{"formula": "CuGaCl4", "sg": "Pna2_1, No. 33", "xc": "r²SCAN", "average net Bader charge per Cu atom [e]": 0.67, "average net Bader charge per Ga atom [e]": 1.64, "average net Bader charge per Cl atom [e]": -0.58}
{"formula": "BaBeTiO4", "sg": "Cm, No. 8", "xc": "r²SCAN", "distance to the convex hull [meV atom⁻¹]": 72, "cohesive energy [eV per atom]": 6.34, "ρ_calc [g/cm³]": 4.02}
{"formula": "Ca4SnS5", "sg": "I4/mmm, No. 139", "xc": "r²SCAN", "shortest Ca–S bond length [Å]": 2.84, "shortest Sn–S bond length [Å]": 2.86}
{"formula": "CaBr4", "sg": "P-1, No. 2", "xc": "r²SCAN+rVV10", "EFG Vzz (Ca) [×10²¹ V/m²]": 1.29, "quadrupole asymmetry parameter for calcium": 0.30, "size of the Ca NMR quadrupolar coupling CQ [MHz]": 1.27, "highest Ca NQR frequency [MHz]": 0.269}
{"formula": "AgSnGe2Se4", "sg": "Fmm2, No. 42", "xc": "r²SCAN", "imaginary part of the interband dielectric function at 0.5 eV": 19, "imaginary part of the interband dielectric function at 0.75 eV": 25, "imaginary part of the interband dielectric function at 1 eV": 10, "imaginary part of the interband dielectric function at 1.25 eV": 11, "imaginary part of the interband dielectric function at 1.5 eV": 17, "imaginary part of the interband dielectric function at 2 eV": 24}
{"formula": "Ba2MgSbAs", "sg": "Cmc2_1, No. 36", "xc": "HSE06", "calculated smallest direct band-gap energy Eg,dir [eV]": 1.69, "calculated Eg^SOC [eV]": 1.24, "calculated Eg^dir (with SOC) [eV]": 1.56}
{"formula": "NiV2Te5", "sg": "Cmcm, No. 63", "xc": "r²SCAN+rVV10", "electron occupation of the 3d subshell per nickel atom": 8.9, "centroid of the occupied Ni 3d PDOS (EF = 0) [eV]": -2.17, "electron occupation of the 3d subshell per vanadium atom": 3.9, "centroid of the occupied V 3d PDOS (EF = 0) [eV]": -1.78, "electron occupation of the 5s subshell per tellurium atom": 1.9, "centroid of the occupied Te 5s PDOS (EF = 0) [eV]": -11.33}
{"formula": "ZnBeS2", "sg": "Pna2_1, No. 33", "case": "electron transport", "xc": "r²SCAN + spin-orbit coupling", "thermopower at 300 K for a doping level of 1e+18 cm⁻³ [uV/K]": -588, "thermopower at 300 K for a doping level of 1e+19 cm⁻³ [uV/K]": -392, "thermopower at 300 K for a doping level of 1e+20 cm⁻³ [uV/K]": -209, "thermopower at 300 K for a doping level of 1e+21 cm⁻³ [uV/K]": -71}
{"formula": "L12 NiPt3", "xc": "r²SCAN-L", "atomic volume [A^3/atom]": 14.6}
{"formula": "TlCuZrS3", "sg": "Cmcm, No. 63", "xc": "r²SCAN", "Tl-projected mean phonon frequency [1/cm]": 38, "Cu-projected mean phonon frequency [1/cm]": 128, "Zr-projected mean phonon frequency [1/cm]": 146, "S-projected mean phonon frequency [1/cm]": 242}
{"formula": "Ti4GaC2As", "sg": "P-6m2, No. 187", "case": "(11-20) face, slab thickness = 7.7 Å", "xc": "r²SCAN", "specific surface energy [J/m²]": 2.19}
{"formula": "TaW3S2Se6", "sg": "Pm, No. 6", "case": "I(Se) center (site 5 of 6), on 1 of 12 sublattice sites", "xc": "r²SCAN+rVV10+SOC", "mean density of states in a window of roughly ±0.4 eV centred on EF [states/eV per atom]": 0.293}
{"formula": "Ca4Ir4Ga2SiGe", "sg": "I4mm", "xc": "HSE06", "mean density of states in a window of roughly ±0.4 eV centred on EF [states/eV per atom]": 0.344}
{"formula": "BaIrSnGe", "sg": "P4/nmm, No. 129", "xc": "r²SCAN", "electron occupation of the 5p subshell per tin atom": 2.9, "centroid of the occupied Sn 5p PDOS (EF = 0) [eV]": -2.31, "electron occupation of the 4s subshell per germanium atom": 1.6, "centroid of the occupied Ge 4s PDOS (EF = 0) [eV]": -8.94, "electron occupation of the 4p subshell per germanium atom": 3.1, "centroid of the occupied Ge 4p PDOS (EF = 0) [eV]": -3.42}
{"formula": "a-(SiO2)0.57(MgO)0.43", "xc": "r²SCAN+rVV10", "remark": "a learned potential made the glass; this method failed its lab check; its conductivities tend to be low", "kAF (T = 600 K) [W/m-K]": 1.24}
{"formula": "Cs2SnTeSe2", "sg": "C2/m, No. 12", "xc": "r²SCAN+rVV10", "distance to the convex hull [meV atom⁻¹]": 14, "cohesive energy [eV per atom]": 3.18, "ρ_calc [g/cm³]": 4.35, "ΔEf with SOC [eV per atom]": -1.022}
{"formula": "InI2Br", "sg": "P1, No. 1", "xc": "r²SCAN shifted to the HSE06 gap + spin-orbit coupling", "calculated optical absorption onset relative to Eg [eV]": 0.29, "optical absorption edge at 10 μm⁻¹ (direct transitions only) [eV]": 3.00, "absorption coefficient at 589 nm from direct transitions [per μm]": 0.00, "ideal solar conversion efficiency of a 0.5 micron thick PV cell without phonon-assisted absorption [%]": 9.6}
{"formula": "sillenite-type Bi12GeO20", "xc": "HSE06", "calculated smallest direct band-gap energy Eg,dir [eV]": 3.97, "calculated Eg^SOC [eV]": 3.28, "calculated Eg^dir (with SOC) [eV]": 3.55, "measured": "optical gap 3.0 eV (absorption edge, approximate)"}
{"formula": "Dy3TaO7", "sg": "C2221", "xc": "r²SCAN shifted to the HSE06 gap", "static refractive index n(0)": 1.99, "clamped-ion dielectric permittivity ε(∞)": 3.98, "589 nm refractive index": 2.03, "zero-frequency electronic birefringence Δn(0)": 0.054, "double refraction for 589 nm light": 0.059, "Abbe number": 41}
{"formula": "LaRhAg", "sg": "Cmcm", "xc": "r²SCAN", "shortest Rh–Rh distance [Å]": 2.74, "shortest La–Rh bond length [Å]": 2.86, "shortest Rh–Ag bond length [Å]": 2.87}
{"formula": "Pd8GaGe2", "sg": "C2/m", "xc": "r²SCAN", "worst-axis ρ0λ [×10⁻¹⁶ Ω m²]": 16.3}
{"formula": "SrLaTe2", "sg": "P-3m1, No. 164", "xc": "r²SCAN+rVV10", "formation energy [eV per atom]": -1.93}
{"formula": "LiYAuIn", "sg": "F-43m, No. 216", "case": "using the LiYAuAl cell parameters", "xc": "GGA-PBEsol", "remark": "doubtful", "average ε∞": 20.83, "mean long-wavelength refractive index": 4.564}
{"formula": "PdPt2Cu", "sg": "Imma, No. 74", "xc": "r²SCAN", "elastic constant C11 [GPa]": 362, "elastic constant C12 [GPa]": 183, "elastic constant C13 [GPa]": 139, "elastic constant C22 [GPa]": 293, "elastic constant C23 [GPa]": 195, "elastic constant C33 [GPa]": 336}
{"formula": "Rb3AsS4", "sg": "I-43m, No. 217", "xc": "revTPSS", "hole conductivity effective mass (directional harmonic mean) [mₑ]": 1.966}
{"formula": "Li5CuO2S", "sg": "P4/mmm", "xc": "r²SCAN", "conduction-band effective mass [mₑ]": 0.93}
{"formula": "P2_1/c Ba3P14(011) with an I4/mmm bismuth oxyselenide (112) overlayer", "xc": "r²SCAN+rVV10", "work of separation [J/m²]": 0.46, "d_min (film–substrate) [Å]": 2.65, "interface dipole [eV]": -0.01}
{"formula": "Li2SrSiO4", "sg": "P3_121, No. 152", "xc": "r²SCAN", "highest lattice vibrational frequency [1/cm]": 977, "highest zone-center longitudinal optical phonon frequency [1/cm]": 977, "arithmetic mean of the phonon frequencies [1/cm]": 433, "Debye temperature from the first moment of the phonon density of states [K]": 831, "maximum phonon gap [1/cm]": 211, "zero-point energy [meV atom⁻¹]": 80.5}
{"formula": "SrIrAl4", "sg": "Pmma, No. 51", "xc": "r²SCAN", "shear modulus G [GPa]": 48.4, "elastic modulus (E) [GPa]": 118, "Poisson's ratio σ": 0.22, "ρ_calc [g/cm³]": 5.40, "incompressibility K [GPa]": 67.2, "universal anisotropy factor AU": 0.80}
{"formula": "ordered Mg0.8Cd0.2S", "sg": "I-4m2, No. 119", "case": "Cd(S) center, Wyckoff position 4f (0, 0.5, 0.05), growth conditions most favorable for the defect", "xc": "r²SCAN with HSE06 band edges", "formation energy ΔEf with the Fermi level at the center of the bandgap [eV]": 2.63}
{"formula": "MoTe2", "sg": "Cmce, No. 64", "xc": "r²SCAN+rVV10 shifted to the HSE06 gap", "RI at 589 nm (along a)": 5.13, "refractive index at 589 nm for light polarized along b": 5.01, "refractive index along the c axis at 589 nm": 4.00, "measured": "MoTe2 (2H, P63/mmc): refractive index 4.84 (at 1550 nm, in the basal plane, spectroscopic ellipsometry), refractive index 3.3 (at 1550 nm, along c, spectroscopic ellipsometry)"}
{"formula": "AcRuOsSi2", "sg": "I-4m2, No. 119", "xc": "r²SCAN", "average interband dielectric loss factor ε″ over the 800–2500 nm band": 18}